Calculated properties

formula	symmetry	system	method	remark	result	measured
double perovskite La₂CoTiO₆	-	temperature: 600 K	r2SCAN+U	-	median phonon mean free path for heat conduction 19 nm; median speed of heat-carrying phonons 3.0 km s⁻¹; κ-weighted median phonon relaxation time 6.0 ps	-
AgAlSi₂O₆	No. 15	-	r2SCAN	-	bulk modulus 56 GPa	-
spinel Si₃N₄	-	aluminum-on-silicon substitution, at (0.12, 0.12, 0.12), Wyckoff 8a	DD-RSH-CAM	further charges may be stable	transition level ε(+/-) measured from the VBM 0.59 eV; transition level ε(+/-) measured down from the CBM 4.81 eV	-
SbOCl	No. 129	-	SevenNet-0+D3(BJ) (machine-learned potential)	doubtful: it relaxed to a cell whose proportions differ from the given one's by over 8%	cell volume per atom 17 Å3/atom	SbOCl (P21/c): volume = 22.66 Å³/atom (diffraction)
(101̄16)-oriented Zn₄TeSe₃ surface	No. 160	outermost layer Zn₄TeSe₃, subsurface Zn₄TeSe₃, from the bulk band edges	r2SCAN+rVV10	-	surface IP 5.2 eV	-
TiNBr/PtSe₂ vdW heterojunction	-	-	r2SCAN+rVV10	-	binding energy Eb 12.0 meV/Å²; d_int 3.48 Å; interface dipole -0.0623 eV	-
LiInGeO4	Pnma	at 300 K	r2SCAN	-	cubic anharmonicity of the forces at classical thermal amplitudes as a percentage of the harmonic term 16; 100 × τ_4ph⁻¹/τ_total⁻¹ for heat-carrying modes 14; coherence contribution to lattice thermal conductivity in percent 14	-
WPt₃	No. 221	-	MACE-MPA-0 (machine-learned potential)	-	softest optical mode frequency at q = 0 (negative if unstable) 90.28 cm⁻¹	-
GaPOS3	P1	-	r2SCAN	without LO-TO splitting	top zone-centre optical mode 978 cm⁻¹	-
Ta₂CS₂	No. 156	-	r2SCAN+rVV10	-	interlayer sliding barrier 2.19 meV/Å²; energy barrier for interlayer sliding at the more resistant gap if two exist 2.19 meV/Å²	-
HfZnGa₂	No. 123	-	PBEsol	-	volumetric mass density 10.00 g/cm³; density of states at the Fermi energy 0.26 per eV per atom	-
Rb₆Si₂O₇	No. 14	-	r2SCAN	-	cv at 298 K 0.440 J/g·K	-
Cs2Pt	P63/mmc	-	r2SCAN shifted to the HSE06 gap with spin–orbit coupling	-	no(589 nm) 3.50; c-axis refractive index at 589 nm 3.75	-
La₃CuO₅	No. 14	-	r2SCAN	-	net magnetic moment μ 0.0 μB per atom	-
YCuAl	No. 189	-	r2SCAN	-	color coordinate L* 78; CIELAB a* 2; CIELAB yellow-blue coordinate b* 2; colour coordinate C* (CIELAB) 2	-
Zr3Co8Au	P3m1	-	r2SCAN	-	Fermi-level density of states g(EF) in the presence of SOC 1.01 per eV per atom	-
CuCo2(AsO4)2	P-1	-	r2SCAN+U	-	energy offset ΔE to the next same-spin valence band 0.14 eV	-
amorphous Ge11Se89	-	-	r2SCAN+rVV10	a learned potential made the glass; this method failed its lab check; its conductivities tend to be low	thermal conductivity (Allen-Feldman, 600 K) 0.130 W/m-K	-
RbTi₂Br₉	No. 13	bromine vacancy defect, at (x, y, z) = (0.29, 0.4, 0.45), Wyckoff 4g	r2SCAN+rVV10 with HSE06 band edges	further charges may be stable	luminescence band width at 300 K for capture of a hole by the defect with charge 0 0.40 eV	-
Cu₂AuSi	No. 25	-	r2SCAN	-	E_form 0.0 eV/atom	-
Pnna BiTaO4(010) on Fd-3m CoAl2O4(111)	-	-	r2SCAN+rVV10 with HSE06 band edges	-	valence band discontinuity ΔEv (positive if higher in BiTaO₄) -0.96 eV; conduction band discontinuity ΔEc (positive if higher in BiTaO₄) -1.84 eV	-
(010)-oriented Pd₈GaTe₂ surface	No. 2	12.0 Å slab	PBEsol	-	electronic density of states near the Fermi level (within about 0.2 eV) 0.533 states/eV per atom	-
Sr₆TeSe₂S₃	No. 12	-	r2SCAN+rVV10	-	r.m.s. amplitude of vibration of strontium parallel to the a axis at 298 K 0.096 Å; rms displacement u_rms of Sr along [010] at T = 298 K 0.095 Å; rms thermal displacement of Sr atoms parallel to c at 298 K 0.096 Å; r.m.s. amplitude of vibration of tellurium parallel to the a axis at 298 K 0.092 Å; rms displacement u_rms of Te along [010] at T = 298 K 0.093 Å; rms thermal displacement of Te atoms parallel to c at 298 K 0.090 Å	-
CsRb₂YBr₆	No. 14	-	HSE06	-	calculated minimum direct band gap 5.75 eV; calculated energy gap including spin-orbit interaction 5.61 eV	-